PET-OMat-S (machine-learned potential) predicts that Ti2IrSi2 [P4/mbm] has a lowest q = 0 optical phonon frequency ν_opt (minus sign if imaginary) of 77.03 1/cm.

GGA-PBEsol gives cubic Cu3AsS4 [P-43m] a lowest q = 0 optical phonon frequency ν_opt (minus sign if imaginary) of 80.73 1/cm.

r2SCAN+rVV10 predicts that InSbGeTe4 [R3m] (+2% biaxial strain in the (0001) plane) has a lowest q = 0 optical phonon frequency ν_opt (minus sign if imaginary) of -31.64 1/cm.

PET-OMAD-S (machine-learned potential) gives D1a WNi4 (uniaxially strained by +2.4% along [110]) a lowest q = 0 optical phonon frequency ν_opt (minus sign if imaginary) of 171.3 1/cm.

GGA-PBEsol predicts that orthorhombic LaTaO4 [Cmc21] (uniaxial strain ∥ [010]: +2%, transverse dimensions constant) has a lowest q = 0 optical phonon frequency ν_opt (minus sign if imaginary) of 55.86 1/cm, a mean electronic dielectric constant ε_∞ of 5.122 and a n_∞ (orientational average) of 2.263. In the lab, unstrained LaTaO4 (monoclinic P21/c) shows an electronic permittivity of 4.63 (ceramic, 300 K, infrared reflectivity fit).

r2SCAN+D3(BJ) gives monoclinic ordered HfSe1.5Te0.5 [Cm] a lowest q = 0 optical phonon frequency ν_opt (minus sign if imaginary) of 56.21 1/cm.

Stillinger-Weber (force field) gives triclinic CdHg5S2Se4 [P1] ((001) biaxial strain, ε = -0.5%) a lowest q = 0 optical phonon frequency ν_opt (minus sign if imaginary) of 51.70 1/cm.

r²SCAN gives orthorhombic SrCaMn4Ge4 [Cmmm] a lowest q = 0 optical phonon frequency ν_opt (minus sign if imaginary) of 74.60 1/cm.

PET-OMAD-S (machine-learned potential) gives tetragonal Zr6WPt [I4/mmm] a lowest q = 0 optical phonon frequency ν_opt (minus sign if imaginary) of 92.90 1/cm.

r²SCAN predicts that cubic Ca6SnPbNF [F-43m] has a lowest q = 0 optical phonon frequency ν_opt (minus sign if imaginary) of 51.89 1/cm.

SevenNet-0 (machine-learned potential) predicts that rhombohedral Ba2LaRuO6 [R-3] ((0001) biaxial strain, ε = +0.75%) (remark: not the ground state) has a lowest q = 0 optical phonon frequency ν_opt (minus sign if imaginary) of 47.55 1/cm.

GGA-PBEsol predicts that cubic La3CaAu [Pm-3m] has a lowest q = 0 optical phonon frequency ν_opt (minus sign if imaginary) of 22.26 1/cm.